Simulation summary

Zr3In (Pmma) by DFT-r2SCAN → V/N 22.4 Å^3/atom [experimental value: Zr3In (Pm-3m): volume 22.18 Å³/atom (diffraction)]
TaNbMo2C2 (P3m1) by DFT-r2SCAN → V/N 13.2 Å^3/atom
Fm-3m ThP(100) on Fm-3m Rh(100) by r2SCAN+rVV10 → interface separation energy 4.06 J m⁻², shortest interatomic distance across the interface 2.45 angstrom, work function difference (film minus the substrate) -2.30 eV
Aurivillius-phase SrBi2Ta2O9 (Cmc21) by r2SCAN with spin-orbit coupling → r²SCAN spin-splitting energy ΔE at the VBM 2 meV, linear spin-splitting coefficient at the valence band maximum (r2SCAN) 0.05 eV Å, r2SCAN Rashba fraction of the VBM spin texture 0.00 %, r²SCAN spin-splitting energy ΔE at the CBM 7 meV, linear spin-splitting coefficient at the conduction band minimum (r2SCAN) 0.29 eV Å
LaOAt (P4/nmm), sheet, 2 layers by r2SCAN+D3(BJ) → energy of cleavage 0.27 J m⁻²
Ta₂Pd₃Se₈ (#55), Ta vacancy by r2SCAN with HSE06 band edges → zero-phonon line for electron capture in charge state +1 0.68 eV, E_rel (e⁻ capture at q = +1) 0.09 eV, PL peak position for radiative electron capture by the +1 charge state 0.59 eV, emission linewidth at 300 K for electron capture by the +1 charge state 0.16 eV
Ag₀.₆₃₃Cu₀.₃₆₇AlO₂ (#166), random mixed crystal by DFT-r2SCAN → V/N 10.6 Å^3/atom
double perovskite Ba₂CoReO₆ by r2SCAN + SOC → magneto-crystalline anisotropy energy density K_MCA -0.39 MJ/m³, MCA energy -0.33 meV per magnetic atom, net spin magnetization 0.18 T
ZrTa₃V₈ (#156) by DFT-r2SCAN → bare conduction-electron plasma energy Ep 2.55 eV, smallest eigenvalue of the unscreened plasma frequency tensor 2.34 eV, ħω of the lowest plasmon 20.06 eV, total solar absorptance of an opaque surface 36 %, T_vis of a 10 nm film 11 %, hyperbolic spectral bandwidth Δ(ħω) 0.00 eV
RhHfTe₄ (#10) by r2SCAN+rVV10 → calculated band gap energy Eg of the free-standing monolayer 0.00 eV
CaPtGa (#62) by DFT-r2SCAN → V/N 19.8 Å^3/atom [experimental value: volume 20.14 Å³/atom (diffraction)]
aluminum niobate (#30) by DFT-r2SCAN → calculated direct band gap 3.757 eV
BaSi(PO₄)₂(100) surface (#12), top layer O, then O by DFT-r2SCAN → specific surface energy 0.93 J m⁻²
Y₃SbSe₂ (#164) by r2SCAN+rVV10 → main component Vzz of the EFG tensor at Sb 2.44 ×10²¹ V/m², asymmetry parameter of the electric field gradient at Sb 0.00, modulus of the antimony nuclear quadrupole coupling e²Qq/h 32.1 MHz, max. NQR freq. (Sb) 9.62 MHz, main component Vzz of the EFG tensor at Se -2.24 ×10²¹ V/m², asymmetry parameter of the electric field gradient at Se 0.00
Cu3Al (Pmmn) by DFT-r2SCAN → αa (300 K) 14.1 ppm/K, b-axis CTE at 300 K 17.2 ppm/K, c-axis CTE at 300 K 11.9 ppm/K
La₄PtAg₂In (#166) by DFT-r2SCAN → bulk modulus 62 GPa
LiCoF4 (P21/c), at 300 K by r2SCAN+U → 50% thermal conductivity accumulation frequency 90 cm-1, 90% thermal conductivity accumulation frequency 209 cm-1
Sc₃Fe₂Co₇ (#166) by DFT-r2SCAN → resistivity–mean free path product along the worst axis 17.4 ×10⁻¹⁶ Ω m², charge-current spin polarization Pj 47 %
NiIr₂Pt (#25) by DFT-r2SCAN → average nickel spin moment with its induced spin polarisation included 0.77 μ_B
FeNi₂Zn (#65) by DFT-r2SCAN → absorption cross section per unit volume of a small sphere in water from 400 to 700 nm 14 μm²/μm³, absorption cross section per unit volume of a small sphere in water from 700 to 1350 nm 6.1 μm²/μm³
Ge(TeO₃)₂ (#14) by DFT-HSE06 → net magnetization 0.00 μ_B/atom
NbMoSi₄ (#12) by DFT-HSE06 → lowest zone-center optical phonon frequency (negative if imaginary) 202.7 cm-1
ZrSi2O6 (C2/c), O vacancy, site 8f at 0.14 0.5 0.96 by r2SCAN with HSE06 band edges (remark: further charges may be stable) → ε(2+/0) − Ev 3.84 eV, Ec − ε(2+/0) 2.95 eV, ε(0/−) − Ev 6.25 eV, Ec − ε(0/−) 0.54 eV
Fe₁₀OF₁₉ (#38) by r2SCAN+U → main component Vzz of the EFG tensor at O -3.90 ×10²¹ V/m², asymmetry parameter of the electric field gradient at O 0.49, modulus of the oxygen nuclear quadrupole coupling e²Qq/h 2.41 MHz, max. NQR freq. (O) 0.694 MHz